Calculations on Cd₂At₂IO₉(IO₃) [P2₁] with r2SCAN+D4 yield a cell volume per atom of 15.3 Å^3/atom.

With PET-OMat-S (machine-learned potential), we obtain for the yttrium carbide Y₂C [R3̄m] (+1.5% uniaxial strain along [0001]) a cell volume per atom of 23.2 Å^3/atom. In the lab, unstrained Y2C (R-3m) shows a volume of 22.71 Å³/atom (diffraction).

Calculations on rock-salt HfC [Fm-3m] with PET-OMAD-S (machine-learned potential) yield a polycrystalline shear modulus in the Voigt-Reuss-Hill approximation of 160.0 GPa, a Young's modulus (Voigt–Reuss–Hill average) of 388.8 GPa, an elastic tensor component C11 of 513.5 GPa, an elastic tensor component C12 of 84.03 GPa, an elastic tensor component C44 of 131.2 GPa and an ω_max(Γ) of the simulation cell of 562.1 1/cm. Measurements on it find a shear modulus of 195 GPa (room-temperature experiment of Brown et al. 1966), a Young's modulus of 424 GPa (rock salt), a C11 of 500 GPa (B1 NaCl, 298 K), a C12 of 114 GPa (B1 NaCl, 298 K) and a C44 of 180 GPa.

With r²SCAN, we obtain for the potassium thallium fluoride K₃TlF₄ [Pm3̄m] a formation energy per atom of -2.65 eV per atom.

Calculations on Na₂HF [P4/mmm] with PET-OMAD-S (machine-learned potential) yield an incompressibility of 30 GPa.

With HSE, we obtain for Fr₂CeI₄Br₂ [I4/mmm] a calculated minimum direct band gap of 1.91 eV.

With G0W0 from r2SCAN, we obtain for K₄TaSe₄F [P4̄3m] (gap: G0W0, wavelength: 589, thickness: 500) a calculated G0W0 band gap used for the scissor correction of the spectrum of 4.44 eV.

With r2SCAN+rVV10, we obtain for InSb2S4Cl [C2/m] a cell volume per atom of 22.9 Å^3/atom.

With PET-OMat-S (machine-learned potential), we obtain for half-Heusler TiPtGe [F4̄3m] a cell volume per atom of 17.9 Å^3/atom.

With GGA-PBE, we obtain for the silver indium sulfide AgInS₂ [F4̄3m] a mass density of 1.85 g cm⁻³, a decomposition energy (negative if stable) of 262 meV atom⁻¹ and an E_coh of 2.92 eV per atom. In the lab, AgInS2 (chalcopyrite, I-42d) shows a density of 5 g/cm³ (X-ray).

With GW (G0W0 from PBE), we obtain for 3C-SiC [F-43m] (+2% uniaxial strain along [001], other dimensions held) a calculated energy gap of 2.12 eV. When unstrained SiC (F-43m) is measured, the band gap is 2.3 eV.

Calculations on L10 PdPt with EAM (force field) yield a cell volume per atom of 14.7 Å^3/atom.

Calculations on TiTaCo6 [P-6m2] with EAM (force field) yield a cell volume per atom of 12.4 Å^3/atom.

Calculations on the zirconium titanium carbide ZrTiC [R3m] with r²SCAN yield a formation energy per atom of -0.74 eV per atom.

Calculations on CsCl-type LuRh with r²SCAN yield a net spin moment of 0.00 Bohr magnetons per atom.

Calculations on Sc₄SeN₃ [Pm3̄m] with PET-OMAD-S (machine-learned potential) yield an incompressibility of 165 GPa.

With GGA-PBE, we obtain for intermetallic LaPt [Cmcm] an incompressibility of 84 GPa.

With GGA-PBEsol, we obtain for the sodium titanium sulfide NaTiS₂ [R3̄m] a DOS near EF (about ±0.2 eV) of 0.622 states/eV per atom, an average Fermi velocity of 3.092 10⁵ m/s, a polycrystalline shear modulus in the Voigt-Reuss-Hill approximation of 42.22 GPa, a Young's modulus (Voigt–Reuss–Hill average) of 104.9 GPa, an elastic tensor component C11 of 136.6 GPa and an elastic tensor component C12 of 32.74 GPa.

With MS2, we obtain for the zirconium titanium oxide Zr₃TiO₈ [I4̄2m] (remark: doubtful: it includes the strain energy of another functional's geometry) a ΔH_mix relative to ZrO₂ (P42/nmc) and TiO₂ (P42/nmc) of -21.54 meV atom⁻¹.

With GGA-PBEsol, we obtain for ZnGeN₂ [R3̄m] (-3.6% biaxial strain in the (0001) plane) a min. optical phonon freq. at Γ (imag. as negative) of 106.7 1/cm, a direction-averaged lattice contribution to the thermal conductivity at room temperature of 11.57 W/mK, a κL (⊥ c, 300 K) of 14.31 W/mK, a c-axis phonon thermal conductivity κph at room temperature of 6.080 W/mK and a mean κ_lat of the monoisotopic crystal at room temperature of 11.97 W/mK.

With r2SCAN+rVV10, we obtain for BeGa₂As₂I₂ [P4̄2₁m] a formation energy per atom of -0.48 eV per atom.

With r2SCAN+rVV10, we obtain for the cesium zinc scandium selenide CsZnScSe₃ [Cmcm] a cell volume per atom of 27.5 Å^3/atom.

With HSE06, on the structure from r2SCAN, of the electrons alone, at long wavelengths, we obtain for CsHf(OH)₅ [Cm] a n_HSE06 of 1.666 and a HSE06 birefringence of 0.039.

Calculations on the lithium yttrium fluoride LiYF₄ [I4₁/a] with DD-r2SCANH with spin-orbit coupling yield an Eg^dir − Eg (DD-r2SCANH) of 0.00 eV.

With r²SCAN, we obtain for hcp Hf (+4.5% shear strain between [0001] and [11-20]) a min. optical phonon freq. at Γ (imag. as negative) of 77.84 1/cm.

Calculations on ZnSiN2 [P3m1] (+2% biaxial strain in the (10-10) plane) with GGA-PBEsol yield a c lattice constant of 5.310 Å, a mass density of 4.711 g cm⁻³, a mean nearest-neighbour distance of 1.785 Å, a minimum first-shell distance around N of 1.663 Å, a largest N–ligand distance in the first coordination shell of 2.141 Å and a lattice strain Δd/d0 of the (101̄0) planes of -1.261 %.

With GGA-PBEsol, we obtain for intermetallic Ti₂Be₃Zn [R3̄m] a mass density of 4.45 g cm⁻³ and a DOS(EF) of 0.57 per eV per atom.

Calculations on Ti₂CGe MAX phase [P6₃/mmc] (+2% biaxial strain in the (0001) plane) with GGA-PBE yield a calculated energy gap of 0.00 eV. Experimentally, unstrained Ti2CGe (P63/mmc) has a band gap of 0 eV (a metal, no gap).

With r²SCAN, we obtain for Cs₂Rb₂(N₃)₃Br [Pn3̄] a cell volume per atom of 22.8 Å^3/atom.

With r2SCAN+rVV10, we obtain for the nickel oxide NiO₂ [R3̄m] a cell volume per atom of 9.7 Å^3/atom.

Calculations on the strontium vanadium oxide SrVO₃ [I4/mcm] with r2SCAN+U yield a calculated minimum direct band gap of 0.13 eV.

With r²SCAN, we obtain for the magnesium titanium carbide Mg₂Ti₂C [P3̄m1] a cell volume per atom of 16.7 Å^3/atom.